First-principles data

Ba3SiO (I4/mcm, No. 140)
functional: r²SCAN
computed E_g^dir: 0.26 eV

SnRb3Sb3 (Cm, No. 8)
functional: HSE06
computed E_g^dir: 0.16 eV
computed band gap with SOC: 0.11 eV
computed minimum direct band gap with spin-orbit coupling: 0.11 eV

rutile hafnium dioxide
functional: HSE06
computed E_g^dir: 5.63 eV
measured: HfO2 (monoclinic, P21/c): smallest direct gap 5.61 eV (powder, 300 K, diffuse reflectance)

In2YTlO6 (R3, No. 146)
functional: HSE06
computed E_g^dir: 2.79 eV
computed band gap with SOC: 2.59 eV
computed minimum direct band gap with spin-orbit coupling: 2.80 eV

MnSr2GeO6 (Fm-3m, No. 225)
functional: HSE06
computed E_g^dir: 1.70 eV
computed band gap with SOC: 1.54 eV

SnCu2BaTe4 (I222, No. 23)
functional: HSE06
computed E_g^dir: 0.54 eV
computed band gap with SOC: 0.59 eV
computed minimum direct band gap with spin-orbit coupling: 0.59 eV

CdMg2Se3 (Cc, No. 9)
functional: r²SCAN
computed E_g^dir: 2.46 eV

Li2SnTeO6 (Pnn2)
functional: HSE06
computed E_g^dir: 4.21 eV
computed band gap with SOC: 4.21 eV
measured: band gap 4.0 eV

lammerite (Cu3(AsO4)2) (P21/c)
functional: r2SCAN+U
computed E_g^dir: 2.31 eV

half-Heusler PdHoSb
functional: r2SCANh
remark: 4f levels left out
computed E_g^dir: 1.44 eV
computed band gap with SOC: 0.53 eV

CuLa3GeSe7 (P63, No. 173)
functional: B3LYP
computed E_g^dir: 2.62 eV
measured: band gap 2.0 eV (hexagonal, approximate value)

Cs2NiVSe4 (C2/c)
functional: HSE06
computed E_g^dir: 1.97 eV